Experimentally, AgGaS2 (I-42d) has a = 5.755, c = 10.28 Å (chalcopyrite, 298 K). HSE06 predicts that tetragonal AGS (remark: doubtful: two programs disagree under PBEsol) has a lattice parameter c of 10.45 Å.
Measurements on unstrained CoGeMn (P63/mmc) find a = 4.067, c = 5.284 Å (neutron diffraction). r2SCAN gives hexagonal CoGeMn ((101̄0) in-plane biaxial strain of +1.6%) a lattice parameter c of 5.410 Å, a calculated density of 7.950 g/cm³, a mean nearest-neighbour distance of 2.450 Å, a minimum distance from Ge to its nearest neighbors of 2.336 Å, a longest Ge–X distance (X = first-shell neighbor) of 2.734 Å and a perpendicular strain ε⊥ along the (101̄0) normal of -1.111 %.
Measurements on unstrained HgNa2O2 (I4/mmm) find a = 3.413, c = 13.3 Å (diffraction). PBEsol predicts that HgNa₂O₂ (space group #139) (ε_[100] = -1%, uniaxial) has a lattice parameter c of 13.37 Å, a calculated density of 6.037 g/cm³, a mean nearest-neighbour distance of 2.129 Å, a minimum distance from Na to its nearest neighbors of 2.338 Å, a longest Na–X distance (X = first-shell neighbor) of 2.422 Å and an average strain perpendicular to the loading direction of 0.164 %.
HSE06 predicts that Br₃Cd₃Sb (space group #6) (remark: doubtful: two programs disagree under PBEsol) has a lattice parameter c of 7.681 Å.
HSE06 gives Ba₆MoO₁₂W (space group #148) ((101̄0) in-plane biaxial strain of +1%) a lattice parameter c of 12.16 Å, a calculated density of 5.819 g/cm³, a mean nearest-neighbour distance of 2.147 Å, a minimum distance from Ba to its nearest neighbors of 2.632 Å, a longest Ba–X distance (X = first-shell neighbor) of 2.795 Å and a perpendicular strain ε⊥ along the (101̄0) normal of -1.003 %.
r2SCAN predicts that Ba₃O₉Sc₄ (space group #148) ((112̄0) in-plane biaxial strain of +4.5%) has a lattice parameter c of 24.88 Å, a calculated density of 4.975 g/cm³, a mean nearest-neighbour distance of 2.226 Å, a minimum distance from Sc to its nearest neighbors of 2.082 Å, a longest Sc–X distance (X = first-shell neighbor) of 2.352 Å and a perpendicular strain ε⊥ along the (112̄0) normal of -2.396 %.
Measurements on unstrained BaO2 (I4/mmm) find a = 3.807, c = 6.83 Å. r2SCAN predicts that tetragonal barium dioxide (ε_[100] = -3%, uniaxial) (remark: doubtful: two programs disagree under PBEsol) has a lattice parameter c of 6.881 Å.
r2SCAN gives Al₂Hf₅N₃ (space group #166) (ε_[112̄0] = -0.5%, uniaxial) a lattice parameter c of 50.93 Å, a calculated density of 11.12 g/cm³, a mean nearest-neighbour distance of 2.376 Å, a minimum distance from Hf to its nearest neighbors of 2.230 Å, a longest Hf–X distance (X = first-shell neighbor) of 2.284 Å and an average strain perpendicular to the loading direction of 0.111 %.